Reported measurements

TiC (Fm-3m, Z = 4, 298 K, powder XRD) | experimental | unit cell volume 81 Å³
URu2Si2 (ThCr2Si2 type, I4/mmm, 10 atoms per cell) | experimental | unit cell volume 163 Å³
IrSbS (tolovkite, P213, 12 atoms per cell) | experimental | unit cell volume 219 Å³
SrMn2Ge2 (I4/mmm, 10 atoms per cell) | experimental | unit cell volume 202 Å³
VN (rock salt, Fm-3m, Z = 4) | experimental | unit cell volume 70 Å³
Ti3SnC2 (312 MAX phase, P63/mmc, Z = 2, polycrystal, XRD Rietveld refinement) | experimental | unit cell volume 159 Å³
Ag2BrNO3 (Pnma, 28 atoms per cell, diffraction) | experimental | unit cell volume 450 Å³
CeS (NaCl type, Fm-3m, Z = 4) | experimental | unit cell volume 192 Å³
V2GaC (MAX phase, P63/mmc, 8 atoms per cell) | experimental | unit cell volume 95 Å³
PH12C4Br (P63mc, 36 atoms per cell, 295 K, diffraction) | experimental | unit cell volume 428 Å³
In2BP3O12 (P63/m, 36 atoms per cell, 293 K, diffraction) | experimental | unit cell volume 447 Å³
C6H17BNCl (P21, 52 atoms per cell, 150 K, diffraction) | experimental | unit cell volume 433 Å³
Co2FeSi (Heusler, Fm-3m, Z = 4) | experimental | unit cell volume 179 Å³
ScF3 (Pm-3m, 4 atoms per cell, 295 K, powder X-ray diffraction) | experimental | unit cell volume 65 Å³
K2NaScF6 (cubic, perovskite-related, Fm-3m, Z = 4) | experimental | unit cell volume 610 Å³
Sm3Ge2Ru2 (Pbcm, 28 atoms per cell, diffraction) | experimental | unit cell volume 595 Å³
CH2ON3 (C2/c, Z = 16, 150 K, diffraction) | experimental | unit cell volume 1120 Å³
Hg2TeO5 (Pna21, Z = 4, diffraction) | experimental | unit cell volume 429 Å³
GdAl3 (Ni3Sn type, P63/mmc, 8 atoms per cell, X-ray powder diffraction) | experimental | unit cell volume 160 Å³
BaMoO3 (cubic perovskite, Pm-3m, 5 atoms per cell, 300 K, powder XRD) | experimental | unit cell volume 66 Å³
Ca2AuN (Cmcm, Z = 4, diffraction) | experimental | unit cell volume 318 Å³
NaZn4As3 (R-3m, hexagonal axes, Z = 3, 200 K, diffraction) | experimental | unit cell volume 495 Å³
As2O3 (P21/c, Z = 4, 298 K, diffraction) | experimental | unit cell volume 327 Å³
HgI2 (I41/amd, Z = 16, 200 K, diffraction) | experimental | unit cell volume 1900 Å³